DFT results

We ran r²SCAN+rVV10 on CrPSe₃ (space group Pnma) and found that its number of 3d electrons per chromium atom in filled states is 4.8, its centre of gravity of the occupied Cr 3d states with respect to the top of the valence band is -2.37 eV, its number of 3p electrons per phosphorus atom in filled states is 2.9, its number of 4p electrons per selenium atom in filled states is 4.4 and its centre of gravity of the occupied Se 4p states with respect to the top of the valence band is -3.37 eV. We ran r²SCAN on Zr₂Pd₃Ag (space group P4mm) and found that its electric field gradient Vzz at Ag is -4.22 ×10²¹ V/m² and its Ag-site field-gradient asymmetry parameter is 0.00. We ran r²SCAN on Ba2Ge (space group Fm-3m) and found that its bulk modulus B0 is 22 GPa. When Rb2Ni3PdF12 (space group R-3m) is calculated with r²SCAN+U, the number of 4p electrons per rubidium atom in filled states is 6.0, the centre of gravity of the occupied Rb 4p states with respect to the top of the valence band is -9.04 eV, the number of 3d electrons per nickel atom in filled states is 8.1, the centre of gravity of the occupied Ni 3d states with respect to the top of the valence band is -2.14 eV, the number of 4d electrons per palladium atom in filled states is 7.6 and the centre of gravity of the occupied Pd 4d states with respect to the top of the valence band is -4.85 eV. When RbTl₂ZnBr₅ (space group I4/mcm) is calculated with r²SCAN+rVV10, the hole eff. mass (ab plane) is 0.91 m_e and the mh* along c is 7.5 m_e. We ran r²SCAN on ZrZn₂Ge₂ (space group Cmcm) and found that its number of 4d electrons per zirconium atom in filled states is 3.3, its barycentre of the filled part of the Zr 4d band referenced to the Fermi energy is -2.90 eV, its number of 3d electrons per zinc atom in filled states is 10, its barycentre of the filled part of the Zn 3d band referenced to the Fermi energy is -8.44 eV, its number of 4s electrons per germanium atom in filled states is 1.4 and its barycentre of the filled part of the Ge 4s band referenced to the Fermi energy is -9.16 eV. When Ba₂PtZn₆ (space group P3̄m1) is calculated with r²SCAN, the bare plasma frequency ωpl is 4.16 eV, the root-mean-square Fermi velocity is 5.22 ×10⁵ m/s, the ρλ is 16.2 ×10⁻¹⁶ Ω m², the lowest Drude plasma frequency is 4.04 eV, the maximum plasma energy ħω_p is 4.41 eV and the resistivity × MFP along the best axis is 13.9 ×10⁻¹⁶ Ω m². When a carbon dopant on a nitrogen site (C_N) in YWN₃ (space group C2/c) (8f site, fractional coordinates 0.14, 0.5, 0.44) is calculated with r²SCAN with HSE06 band edges (remark: further charges may be stable), the ZPL energy for electron capture by the 0 charge state is 2.32 eV, the relaxation energy for electron capture in charge state 0 is 0.37 eV, the mean phonon energy of the q → q − 1 electron-capture transition with q = 0 is 66 meV and the emission peak energy for radiative electron capture in charge state 0 is 1.95 eV. When Zr₇Pd₃ (space group P6₃mc) is calculated with r²SCAN, the resistivity–mean free path product along the worst axis is 47.5 ×10⁻¹⁶ Ω m². We ran r²SCAN with HSE06 band edges on O vacancy in SrGa2Si2O8 (space group C2/c) (site 8f at 0.25 0.38 0.01, in the growth that favours it most) (remark: further charges may be stable) and found that its energy of formation for net charge +1 with the electron chemical potential at the VBM is -0.39 eV. We ran MACE-MPA-0 (machine-learned potential) on CuCrSe2 (space group R3m) (at 15 GPa) and found that its lowest Γ-point phonon frequency excluding acoustic modes (imaginary reported as negative) is 96.45 cm^-1. We ran r²SCAN on ScPd4Cu (space group Cmmm) and found that its ε″ (interband, 0.5 eV) is 52, its ε″ (interband, 0.75 eV) is 41, its ε″ (interband, 1 eV) is 29, its ε″ (interband, 1.25 eV) is 25, its ε″ (interband, 1.5 eV) is 25 and its ε″ (interband, 2 eV) is 23. When Ca3Ir4In7 (space group C2/m) is calculated with r²SCAN, the absorption cross section per unit volume of a small sphere in water from 400 to 700 nm is 21 μm²/μm³ and the absorption cross section per unit volume of a small sphere in water from 700 to 1350 nm is 5.0 μm²/μm³. When CaFe2Pt (space group Cmcm) is calculated with r²SCAN, the formation energy per atom is -0.3 eV/atom. We ran HSE06 on gallium on the nitrogen site (Ga_N) in gallium nitride (remark: further charges may be stable) and found that its ZPL energy for electron capture by the +2 charge state is 1.87 eV, its relaxation energy for electron capture in charge state +2 is 1.06 eV, its mean phonon energy of the q → q − 1 electron-capture transition with q = +2 is 39 meV, its lower bound on the Huang–Rhys factor S for electron capture in charge state +2 is 27.3, its classical barrier for nonradiative electron capture in the +2 charge state is 0.16 eV and its emission peak energy for radiative electron capture in charge state +2 is 0.81 eV. We ran r²SCAN+rVV10 on Cu₂HgSnTe₃S (space group Cm) and found that its N(EF) with SOC is 0.015 per eV per atom. When CdCo2Se4 (space group Fd-3m) is calculated with r²SCAN, the calculated energy band gap is 0.5 eV. We ran r²SCAN on the interface between Al and amorphous HfSiO₄ (remark: a learned potential made the glass) and found that its work function of the separated electrode is 4.14 eV and its unrelaxed Wad is 1.37 J/m². When LaCo₂As₂ (space group I4/mmm) is calculated with r²SCAN, the G-modulus is 57.3 GPa, the elastic modulus is 144 GPa, the lateral contraction ratio ν is 0.26, the density ρ is 7.83 g cm⁻³, the bulk modulus B is 93.6 GPa and the AU is 1.8. When BaSr₃O₃ (space group R3m) is calculated with N12, the calculated energy band gap is 0.4 eV. When Mn₂Fe₂Ni₃ (space group R3m) is calculated with PET-OMat-S (machine-learned potential), the formation energy per atom is 0.0 eV/atom. In the lab, Ca2ZnN2 (I4/mmm) shows a volume of 16.26 Å³/atom (diffraction). When Ca₂ZnN₂ (space group C2/m) is calculated with r²SCAN, the mean atomic volume is 16 Å^3/atom. When Zr5ZnBi3 (space group P63/mcm) is calculated with r²SCAN, the electric field gradient Vzz at Bi is -14.1 ×10²¹ V/m², the Bi-site field-gradient asymmetry parameter is 0.58, the absolute value of eQV_zz/h at the bismuth nucleus is 143 MHz and the position of the highest-frequency peak in the bismuth NQR spectrum is 23.2 MHz. When Co₁₂P₇ (space group P6̄) is calculated with r²SCAN, the slope of ln(magnetic moment) vs. ln(volume) is 2.19 and the bulk modulus B is 215 GPa.